Measurements on Ba2InSbSe5 (Cmc21) find a band gap of 1.92 eV (powder). Within HSE06, Ba₂InSbSe₅ (Cmc2₁) is found to have a calculated band gap Eg of 1.5 eV. Sr₂Ni₁₂Ge₇ (P-6) was studied in r²SCAN, where its mean net atomic charge of Sr from Bader analysis equals 1.32 e, its mean net atomic charge of Ni from Bader analysis equals -0.15 e and its mean net atomic charge of Ge from Bader analysis equals -0.12 e. Measurements on ZnIn2Se4 (I-4) find an electronic permittivity of 6.84 (film, nanostructure, transmittance and reflectance). Within r²SCAN, ZnIn2Se4 (I-4) is found to have a clamped-ion dielectric permittivity ε(∞) of 6.87. Within r2SCAN+rVV10, a GaAs(110)/Si₃Ge(112) [diamond structure (110)] stack (remark: not checked against measurements) is found to have a hole barrier from the film into the substrate of -0.15 eV and an electron barrier from the substrate into the film of 0.32 eV.